Simulation summary

Formula & Symmetry & Theory & Result & experimental value \\
\hline
Ni3N & P6322 & r²SCAN & heat capacity at constant pressure at 300 K 86.4 J/(mol K); specific heat at 300 K 0.455 J/(g K); electrons part of heat capacity 1.6 J/(mol K) & - \\
Ti$_6$C$_2$N & #136 & r²SCAN & heat capacity at constant pressure at 300 K 178.2 J/(mol K); specific heat at 300 K 0.548 J/(g K); electrons part of heat capacity 3.6 J/(mol K) & - \\
Ti$_2$GeSi$_3$ & #20 & r²SCAN & heat capacity at constant pressure at 300 K 135.0 J/(mol K); specific heat at 300 K 0.534 J/(g K); electrons part of heat capacity 1.2 J/(mol K) & - \\
beta-molybdenum digermanide (MoGe2) & #139 & r²SCAN & heat capacity at constant pressure at 300 K 71.4 J/(mol K); specific heat at 300 K 0.295 J/(g K); electrons part of heat capacity 0.3 J/(mol K) & - \\
Fe$_2$VSn & #225 & r²SCAN & heat capacity at constant pressure at 300 K 96.4 J/(mol K); specific heat at 300 K 0.342 J/(g K); electrons part of heat capacity 1.6 J/(mol K) & - \\
TiW & Fd-3m & r²SCAN & heat capacity at constant pressure at 300 K 49.0 J/(mol K); specific heat at 300 K 0.211 J/(g K); electrons part of heat capacity 1.8 J/(mol K) & - \\
Sc$_3$MgN & #221 & r²SCAN & heat capacity at constant pressure at 300 K 113.0 J/(mol K); specific heat at 300 K 0.654 J/(g K); electrons part of heat capacity 2.5 J/(mol K) & - \\
rock-salt lanthanum antimonide (LaSb) & - & r2SCAN+rVV10 & heat capacity at constant pressure at 300 K 49.4 J/(mol K); specific heat at 300 K 0.190 J/(g K); electrons part of heat capacity 0.2 J/(mol K) & - \\
Ti$_7$TaN$_8$ & #225 & r²SCAN & heat capacity at constant pressure at 300 K 309 J/(mol K); specific heat at 300 K 0.493 J/(g K); electrons part of heat capacity 5 J/(mol K) & - \\
D022 titanium trialuminide (TiAl3) & - & r²SCAN & heat capacity at constant pressure at 300 K 89.6 J/(mol K); specific heat at 300 K 0.694 J/(g K); electrons part of heat capacity 1.2 J/(mol K) & heat capacity = 90.48 J/(mol K) (powder, 298.15 K, adiabatic calorimetry) \\
TiW7 & Im-3m & r²SCAN & heat capacity at constant pressure at 300 K 191.2 J/(mol K); specific heat at 300 K 0.143 J/(g K); electrons part of heat capacity 2.4 J/(mol K) & - \\
B27-titanium monoboride (TiB) & - & r²SCAN & heat capacity at constant pressure at 300 K 36.2 J/(mol K); specific heat at 300 K 0.617 J/(g K); electrons part of heat capacity 0.6 J/(mol K) & - \\
3R-niobium disulfide (NbS2) & - & r2SCAN+rVV10 & heat capacity at constant pressure at 300 K 66.9 J/(mol K); specific heat at 300 K 0.426 J/(g K); electrons part of heat capacity 0.9 J/(mol K) & - \\
antifluorite magnesium stannide (Mg2Sn) & #225 & r²SCAN & heat capacity at constant pressure at 300 K 72.0 J/(mol K); specific heat at 300 K 0.431 J/(g K) & heat capacity = 72.5 J/(mol K) (300 K) \\
413 MAX phase AlTi$_4$N$_3$ & - & r²SCAN & heat capacity at constant pressure at 300 K 152.8 J/(mol K); specific heat at 300 K 0.587 J/(g K); electrons part of heat capacity 1.6 J/(mol K) & heat capacity = 150 J/(mol K) (ceramic, 298 K) \\
dichromium nitride (Cr2N) & #162 & r²SCAN & heat capacity at constant pressure at 300 K 60.9 J/(mol K); specific heat at 300 K 0.517 J/(g K); electrons part of heat capacity 0.9 J/(mol K) & heat capacity = 69 J/(mol K) (294 K, approximate value) \\